hexagonal FeHfGe [P$\bar{6}$2m] by r2SCAN meta-GGA → elastic shear modulus 84.8 GPa, Young's modulus E 213 GPa, Poisson ratio 0.26, volumetric mass density 10.9 g/cm³, bulk modulus −V(∂P/∂V) 145 GPa, A$_{U}$ 0.73
Pt$_{0.25}$Rh$_{0.75}$ [Fm$\bar{3}$m], random solid solution by r2SCAN meta-GGA → mean separation between nearest-neighbor platinum atoms 2.73 Å, average first-neighbour Pt–Rh interatomic distance 2.72 Å, mean separation between nearest-neighbor rhodium atoms 2.70 Å
trigonal AlGeP [P3m1] by r2SCAN meta-GGA → phonon free energy at 50 K 49 meV/atom, phonon free energy at 100 K 47 meV/atom, phonon free energy at 200 K 36 meV/atom, phonon free energy at 298 K 15 meV/atom, phonon free energy at 600 K -88 meV/atom, phonon free energy at 1000 K -281 meV/atom
tetragonal BeTe (beryllium telluride) [P4$_{2}$/mnm] by r2SCAN meta-GGA → bulk elastic modulus 54 GPa [measured: BeTe (zinc blende (B3), F-43m): bulk modulus 66.8 GPa (powder, 300 K)]
monoclinic Zn$_{2}$Ag$_{2}$Mg [C2/m] by r2SCAN meta-GGA → product of resistivity and electron mean free path along the least favourable axis 12.8 ×10⁻¹⁶ Ω m²
monoclinic GaZnAgTe$_{3}$ [Cm], $\mathrm{V_{Ga}}$ by r²SCAN+rVV10 with HSE06 band edges (remark: further charges may be stable) → ε(-2/-3) − E$_{v}$ 0.80 eV, E$_{c}$ − ε(-2/-3) 0.18 eV
cubic CoRhMnGe [F$\bar{4}$3m] by PET-OMat-S (machine-learned potential) → volume 13.0 Å³/atom
orthorhombic ScCuSrTeSe$_{2}$ [Cmcm] by r²SCAN and r²SCAN+rVV10 → electronic dielectric constant 8.20, ε$_{ion}$ 11.0, index of refraction (n) 2.86, double refraction 0.486, sub-bandgap reflectance 0.233, electronic polarizability α$_{e}$ 24.9 Å³ per formula unit
trigonal UHgRbCl$_{6}$ [P$\bar{3}$1c] by r²SCAN+rVV10 → magnetization M 0.00 μB/atom
y-YDS by DFT (PBEsol) → volume 12.7 Å³/atom [measured: volume 12.79 Å³/atom (diffraction)]
orthorhombic Cd$_{6}$La$_{2}$SiGe [Amm2] by r²SCAN+SOC (remark: doubtful: it includes the strain energy of another functional's geometry) → E$_{form}$ -0.41 eV atom⁻¹
orthorhombic ordered InSe$_{0.5}$S$_{0.5}$ (110) [Pmn2$_{1}$], 3.8 Å film by HSE06 hybrid DFT → surface ionisation energy 6.02 eV